Task: estimate the r2SCAN+rVV10 result for La2Ir2Te (P63/mmc).
Answer: electric field gradient Vzz at La -6.82 ×10²¹ V/m², EFG asymmetry parameter η at the La site 0.00, magnitude of e²qQ/h at the La site 34.0 MHz, position of the highest-frequency peak in the lanthanum NQR spectrum 7.28 MHz, electric field gradient Vzz at Te 6.05 ×10²¹ V/m² and EFG asymmetry parameter η at the Te site 0.00

Q: What does r2SCAN+rVV10 give for Al₃TlAs₄ (I4̄2m)?
A: The density ρ is 5.01 g cm⁻³, the E_hull (compound itself excluded from the hull) is 37 meV atom⁻¹ and the atomization energy per atom is 3.65 eV per atom.

Q: What does LDA give for GaIn₂AsSb₂ (Imm2)?
A: The formation enthalpy is -0.11 eV per atom.

Task: estimate the r2SCAN+rVV10 result for C₁₂H₈O₁₄Sr₂ (P1̄).
Answer: average Bader charge of Sr 1.71 e, average Bader charge of H 0.50 e, average Bader charge of C 0.86 e and average Bader charge of O -1.27 e

Task: estimate the r2SCAN+D3(BJ) result for C₆H₄ClNO (P2₁) ((100) biaxial strain, ε = +1%).
Answer: harmonic mean of the directional hole effective masses 3.415 m_e, E_strain 0.126 meV atom⁻¹ and mean in-plane stress σ∥ (positive = tensile) 0.138 GPa

Q: What does HSE06+BSE give for β-lutetium pyrosilicate ((100) biaxial strain, ε = +3%) (remark: doubtful)?
A: The Eb (lowest direct exciton) is 0.839 eV, the lowest dipole-allowed exciton energy is 5.592 eV and the 589 nm refractive index with excitonic contributions included is 1.842.
Experiment gives Lu2Si2O7 (C2/m) a refractive index of 1.74 (Ce-doped).

Q: What does r2SCAN+D3(BJ) give for La₄TeSe₃At₄ (Cm)?
A: The atomic volume is 40.1 Å³/atom.

Q: What does r2SCAN give for BiTi₂S (R3m)?
A: The Ti 3d partial density of states at the Fermi level per eV per Ti atom is 1.31, the Bi 6s partial density of states at the Fermi level per eV per Bi atom is 0.028, the Bi 6p partial density of states at the Fermi level per eV per Bi atom is 0.16 and the S 3p partial density of states at the Fermi level per eV per S atom is 0.049.

Q: What does r2SCAN+rVV10 give for SnZnMgSe₄ (I4̄) (at a temperature of 300 K)?
A: The third- to second-order force ratio F3/F2 in percent at classical thermal displacements is 19, the percentage of the inverse lifetime of heat-carrying phonons due to four-phonon collisions is 8 and the off-diagonal contribution to lattice thermal conductivity in percent is 1.

Task: estimate the r2SCAN+rVV10 with HSE06 band edges result for C on As's site in InGa2As3 (Cc) (site 4a at 0.36 0.41 0.11).
Answer: acceptor level (0/-) above Ev 0.02 eV and acceptor level (0/-) below Ec 0.99 eV

Task: estimate the PET-OMAD-S (machine-learned potential) result for AlCd₂AgTe₄ (I4̄2m) ((001) biaxial strain, ε = -1.5%).
Answer: softest optical mode frequency at q = 0 (negative if unstable) 38.19 cm⁻¹

Task: estimate the r2SCAN+rVV10 result for C₇H₁₁ClN₂O₂S (P1̄).
Answer: atomic volume 9.8 Å³/atom
In the lab, it shows a volume of 10.19 Å³/atom (100 K, diffraction).

Task: estimate the HSE06+D3(BJ) result for SnHfS₂Se₂ (Cm) (remark: doubtful).
Answer: computed energy gap 0.59 eV

Q: What does r2SCAN+U give for ZnCoAl4O8 (F-43m)?
A: The bulk modulus B is 212 GPa.

Q: What does r2SCAN give for MgBa₂F₆ (P3̄m1) (at a temperature of 300 K)?
A: The median mean free path of heat-carrying phonons is 5.0 nm, the median group velocity of heat-carrying phonons is 2.2 km s⁻¹ and the median relaxation time τ of the heat carriers is 2.1 ps.

Task: estimate the r2SCAN+rVV10 result for GaMgBa₃ (Cmcm).
Answer: perceptual lightness L* 81, CIE a* -8, b* 3 and chroma C* 9

Q: What does r2SCAN give for Fe2Ni4H (Cmmm)?
A: The max. atomic moment is 3.11 Bohr magnetons, the magnetisation μ0M is 1.45 T, the magnitude of the spin polarisation of the Fermi-level density of states is 60 % and the min(E_non-FM) − EFM is 42 meV per magnetic atom.

Q: What does r2SCAN give for InMnRh₂ (P4/mmm)?
A: The electric field gradient Vzz at In is 3.38 ×10²¹ V/m², the EFG asymmetry parameter η at the In site is 0.00, the magnitude of e²qQ/h at the In site is 63.1 MHz and the position of the highest-frequency peak in the indium NQR spectrum is 10.5 MHz.

Q: What does BEEF-vdW give for ZnPd₆La₂ (P3̄m1)?
A: The density of states within about 0.2 eV of the Fermi energy is 0.261 states/eV per atom.

Task: estimate the HSE06 result for CuCs₂Br₇ (I4/mmm).
Answer: computed energy gap 1.16 eV

Q: What does r2SCAN give for Mo₂Ta₂SiB₆ (Cmmm)?
A: The formation enthalpy is -0.54 eV per atom.

Task: estimate the HSE06 result for Pb₃Se₂At₂ (C2/m).
Answer: computed Eg^dir 1.55 eV, computed band gap including spin-orbit coupling 0.76 eV and computed spin-orbit-corrected direct band-gap energy 0.82 eV

Q: What does r2SCAN give for PdLi (P6̄m2)?
A: The unscreened intraband plasma energy is 6.31 eV, the minimum Drude plasma frequency over polarization directions is 3.51 eV, the energy of the lowest plasmon mode is 7.57 eV, the −ε′/ε″ (633 nm) is 0.57 and the percentage of solar radiation absorbed by an opaque slab is 37 %.

Q: What does r2SCAN give for Au₃AgY₂ (P4mm)?
A: The stiffness matrix element C11 is 125 GPa, the stiffness matrix element C12 is 82.0 GPa, the stiffness matrix element C13 is 74.5 GPa, the stiffness matrix element C33 is 193 GPa, the stiffness matrix element C44 is 27.8 GPa and the stiffness matrix element C66 is 70.7 GPa.

Task: estimate the r2SCAN result for AlPd₆W (P4/mmm).
Answer: magnetisation μ0M 0.064 T and DOS spin polarization at EF 34 %

Task: estimate the HSE06 result for Zn₆SeSTe₄ (I222).
Answer: softest optical mode frequency at q = 0 (negative if unstable) 50.67 cm⁻¹

Task: estimate the r2SCAN+rVV10 result for a film of PdCoO₂(0001) on Cs₂P₃(001) (remark: this method failed a lab check: work of separation).
Answer: W_sep 1.05 J/m2

Q: What does r2SCAN+rVV10 give for Hg₃AgCl₈ (P1̄)?
A: The effective mass of electrons is 19.00 m_e.

Task: estimate the HSE06 + spin-orbit coupling result for holes in MgBaSi (Pnma).
Answer: peak relaxation-time-normalized power factor at 300 K 17 ×10¹⁰ W/(m K² s), peak relaxation-time-normalized power factor at 600 K 36 ×10¹⁰ W/(m K² s) and peak relaxation-time-normalized power factor at 900 K 54 ×10¹⁰ W/(m K² s)

Q: What does r2SCAN give for Ni6CuZn (P-6m2)?
A: The magnitude of e²qQ/h at the Zn site is 0.129 MHz and the position of the highest-frequency peak in the zinc NQR spectrum is 0.039 MHz.

Q: What does r2SCAN+rVV10 give for glassy Ge–Te–Se (17 at.% Ge, 64 at.% Te and 19 at.% Se) (remark: a learned potential made the glass)?
A: The cv (harmonic, 500 K) is 0.226 J/(g K) and the cv (harmonic, 600 K) is 0.227 J/(g K).

Q: What does HSE06 give for Sr2CuInO3Se (P4/nmm) (on the lattice of Sr2CuInO3S)?
A: The softest optical mode frequency at q = 0 (negative if unstable) is -57.97 cm⁻¹.